First-principles data

Ba₃NF₃ in P2₁/m by r2SCAN (remark: without LO-TO splitting) -> maximum zone-center phonon frequency (no LO-TO splitting) 379 cm-1
FeMnF₅ in C2/c by r2SCAN+U (remark: without LO-TO splitting) -> maximum zone-center phonon frequency (no LO-TO splitting) 598 cm-1
ZnCaF₅ in C2/c, cell parameters taken from SrZnF₅ by r2SCAN (remark: without LO-TO splitting) -> maximum zone-center phonon frequency (no LO-TO splitting) 509 cm-1
CdPt₃ in Cmmm by r2SCAN (remark: without LO-TO splitting) -> maximum zone-center phonon frequency (no LO-TO splitting) 198 cm-1
Sb2Se3 in P21/c by r2SCAN+rVV10 (remark: without LO-TO splitting) -> maximum zone-center phonon frequency (no LO-TO splitting) 234 cm-1; vs experiment: Sb2Se3 (orthorhombic Pbnm, Pnma): highest zone-centre phonon 213.3 cm⁻¹ (single crystal, Raman spectroscopy)
Rb2ZnCl4 in I4/mmm by HSE06 (remark: without LO-TO splitting) -> maximum zone-center phonon frequency (no LO-TO splitting) 214 cm-1
rhombohedral Bi₂Se₃, under uniaxial strain of +1.2% in the [11-20] direction by HSE06+D3(BJ) (remark: without LO-TO splitting) -> maximum zone-center phonon frequency (no LO-TO splitting) 190 cm-1; vs experiment: unstrained Bi2Se3 (rhombohedral, R-3m): highest zone-centre phonon 174 cm⁻¹ (Raman spectroscopy)
YLa₃S₆ in P3m1, -1.5% (11-20) biaxial strain, out-of-plane dimension fixed by PBEsol (remark: without LO-TO splitting) -> maximum zone-center phonon frequency (no LO-TO splitting) 302 cm-1
GaAu₂AlBa in I-4m2 by PBEsol (remark: without LO-TO splitting) -> maximum zone-center phonon frequency (no LO-TO splitting) 234 cm-1
BiSrPO₆ in P312 by r2SCAN (remark: without LO-TO splitting) -> maximum zone-center phonon frequency (no LO-TO splitting) 717 cm-1
ordered CaGa₀.₅Al₀.₅ in R3m, cell parameters taken from Ba₂GaAl by HSE06+D3(BJ) (remark: doubtful: differences from other cells or methods may come from unequal k-meshes, smearings or other settings; without LO-TO splitting) -> maximum zone-center phonon frequency (no LO-TO splitting) 321 cm-1
NaCaPbNbO6 in F-43m by PBEsol (remark: without LO-TO splitting) -> maximum zone-center phonon frequency (no LO-TO splitting) 861 cm-1
Zn₂BaAs₂ in Fddd by r2SCAN+rVV10 (remark: without LO-TO splitting) -> maximum zone-center phonon frequency (no LO-TO splitting) 238 cm-1
Mn₂N in P6₃/mmc, under biaxial strain of +1.2% in the (0001) plane by PBEsol (remark: without LO-TO splitting) -> maximum zone-center phonon frequency (no LO-TO splitting) 585 cm-1
Al₃CuRu₂ in Cmmm by SevenNet-l3i5 (machine-learned potential) (remark: without LO-TO splitting) -> maximum zone-center phonon frequency (no LO-TO splitting) 330 cm-1
RuAsS in P21/c, on the lattice of RuAsSe by r2SCAN (remark: without LO-TO splitting) -> maximum zone-center phonon frequency (no LO-TO splitting) 387 cm-1
LiRh₂Zr in P4/mmm, applied [110]–[001] shear of +3.6% by HSE06 (remark: without LO-TO splitting) -> maximum zone-center phonon frequency (no LO-TO splitting) 453 cm-1
Ti₂YN₃ in P-3m1 by HSE06 (remark: without LO-TO splitting) -> maximum zone-center phonon frequency (no LO-TO splitting) 583 cm-1
φ-In₂Ag by HISS (remark: without LO-TO splitting) -> maximum zone-center phonon frequency (no LO-TO splitting) 182 cm-1
Ni₂LaPC in Cmcm by r2SCAN (remark: without LO-TO splitting) -> maximum zone-center phonon frequency (no LO-TO splitting) 656 cm-1
CdZn4O5 in R3m by MACE-MPA-0 (machine-learned potential) (remark: without LO-TO splitting) -> maximum zone-center phonon frequency (no LO-TO splitting) 547 cm-1
BiRb₂SbO₄ in C2, under uniaxial strain of -1.5% in the [100] direction by PBEsol (remark: without LO-TO splitting) -> maximum zone-center phonon frequency (no LO-TO splitting) 586 cm-1
CoBiF₅ in C2/c by r2SCAN+U (remark: has imaginary modes; without LO-TO splitting) -> maximum zone-center phonon frequency (no LO-TO splitting) 520 cm-1
BaAu2SiSe2Te2 in C2, on the lattice of BaAg2SiSe2Te2 by HSE12s (remark: without LO-TO splitting) -> maximum zone-center phonon frequency (no LO-TO splitting) 408 cm-1
SnZrSe₄ in P2/m by rev-vdW-DF2 (remark: without LO-TO splitting) -> maximum zone-center phonon frequency (no LO-TO splitting) 235 cm-1
CdZnZrLu in I4/mmm by HSE06 (remark: without LO-TO splitting) -> maximum zone-center phonon frequency (no LO-TO splitting) 192 cm-1
C₂₆H₁₂F₆P₂S₄ in P-1 by rVV10 (remark: without LO-TO splitting) -> maximum zone-center phonon frequency (no LO-TO splitting) 3145 cm-1
UPt₃Cs₂Se₆ in Fmmm by r2SCAN+rVV10 (remark: without LO-TO splitting) -> maximum zone-center phonon frequency (no LO-TO splitting) 238 cm-1
Zn6S5Te in C2 by PET-OMat-S+D3(BJ) (machine-learned potential) (remark: without LO-TO splitting) -> maximum zone-center phonon frequency (no LO-TO splitting) 328 cm-1
ReHfSe₃Te in P3m1 by rVV10 (remark: without LO-TO splitting) -> maximum zone-center phonon frequency (no LO-TO splitting) 220 cm-1
MnNb₂Zr in Immm by PBEsol (remark: without LO-TO splitting) -> maximum zone-center phonon frequency (no LO-TO splitting) 244 cm-1
CdSbP in C2 by PBEsol (remark: without LO-TO splitting) -> maximum zone-center phonon frequency (no LO-TO splitting) 417 cm-1